Measured properties

| composition | volume of the conventional unit cell [Å³], experimental |
|---|---|
| WSi2 (tetragonal, I4/mmm, 6 atoms per cell) | 81.2 |
| ZnHOF (Pnma, Z = 4, diffraction) | 150.1 |
| ZrS (P-6m2, 2 atoms per cell, powder) | 35.43 |
| Li3PO4 (Pmn21, 16 atoms per cell, diffraction) | 155.6 |
| Ti5Sb3Cu (Hf5Sn3Cu type, P63/mcm, Z = 2) | 307.2 |
| La3Se4 (I-43d, Z = 4, diffraction) | 740.7 |
| Mo2B (CuAl2 type (C16), I4/mcm, 12 atoms per cell) | 145.5 |
| Mn2P (Fe2P type, P-62m, Z = 3) | 110.4 |
| ZnGa2Te4 (I-4, Z = 2) | 414.9 |
| EuIn2Ni (Cmcm, Z = 4, diffraction) | 358.5 |
| ThB6 (CaB6 type, Pm-3m, 7 atoms per cell, hot-pressed) | 69.48 |
| CaTa2Bi2O9 (Cmc21, Z = 4, diffraction) | 739.7 |
| CsSeCN (Pnma, Z = 4, single crystal, single-crystal X-ray diffraction) | 436.5 |
| PrNiO3 (Pnma, Z = 4, diffraction) | 221.8 |
| LiCrO2 (R-3m, hexagonal axes, Z = 3) | 104.9 |
| ThB6 (CaB6 type, Pm-3m, Z = 1) | 69.45 |
| NaCl (rock salt, Fm-3m, 8 atoms per cell) | 179.2 |
| Zn2PN3 (Cmc21, 24 atoms per cell, powder X-ray diffraction) | 253.5 |
| KMgF3 (cubic perovskite, Pm-3m, 5 atoms per cell) | 62.57 |
| Ag2GeO3 (P212121, 24 atoms per cell, X-ray powder diffraction) | 344.1 |
| MnS (α, Fm-3m, Z = 4, quenched from 1150 C) | 142.7 |
| BaB2O4 (R3c, hexagonal axes, Z = 18, 98 K, diffraction) | 1732 |
| C6H7O3N3 (P212121, 76 atoms per cell, 298 K, diffraction) | 736.3 |
| C17H20N2O (P1, 40 atoms per cell, 123 K, diffraction) | 361.1 |
| C8H8N2O (P-1, Z = 2, 293 K, diffraction) | 367.1 |
| PdSn2 (low-temperature, tI48, I41/acd, 48 atoms per cell) | 1027 |
| EuZn2P2 (P-3m1, Z = 1, 300 K, powder XRD) | 101.3 |
| K2OsBr6 (I1_1 type, cubic, Fm-3m, Z = 4) | 1115 |
| YZn (β' (ordered beta-brass type), Pm-3m, Z = 1, single crystal, 4.2 K, X-ray diffraction) | 45.04 |
| CO2 (cP12, Pa-3, 12 atoms per cell) | 172.8 |
| ZrN (cubic, Fm-3m, Z = 4, powder) | 95.82 |
| Cs2LiInCl6 (R-3m, hexagonal axes, 60 atoms per cell, diffraction) | 1681 |